Calculations on VIrNi (P6<sub>3</sub>/mmc) with HSE06 yield a formation energy of -0.33 eV/atom. Calculations on a cubic CaS(100)/rhombohedral SmSI(0001) stack with r²SCAN+rVV10 yield a work of separation of 0.25 J/m², a shortest distance across of 3.44 Å and an interface dipole of 0.21 eV. Calculations on titanium(IV) fluoride (TiF<sub>4</sub>) (C2/c) with r²SCAN+rVV10 yield a nearest neighbours (Ti–F) of 1.74 Å. With r²SCAN, we obtain for HgZn<sub>4</sub>SeTe<sub>4</sub> (R3m) an electron effective mass of 0.08 m_e. With r²SCAN, we obtain for CoCuGa2 (P4/mmm) a states at the Fermi level per eV per atom of its element (Co 3d) of 0.34, a states at the Fermi level per eV per atom of its element (Cu 3d) of 0.083, a states at the Fermi level per eV per atom of its element (Ga 4s) of 0.052 and a states at the Fermi level per eV per atom of its element (Ga 4p) of 0.16. Calculations on Co<sub>5</sub>Zn<sub>2</sub>SiB<sub>2</sub> (P4/mbm) with r²SCAN yield a states at the Fermi level per eV per atom of its element (Co 3d) of 0.37, a states at the Fermi level per eV per atom of its element (Zn 3d) of 0.008, a states at the Fermi level per eV per atom of its element (Si 3p) of 0.066 and a states at the Fermi level per eV per atom of its element (B 2p) of 0.060. With r²SCAN, we obtain for TaPt3 (Pmmn) a volume of 15.6 Å³/atom. Experimentally, TaPt3 (Pmmn) has a volume of 15.39 Å³/atom (diffraction). With r²SCAN, we obtain for Y<sub>2</sub>CuGa (P4/mmm) a states at the Fermi level of 0.61 per eV per atom.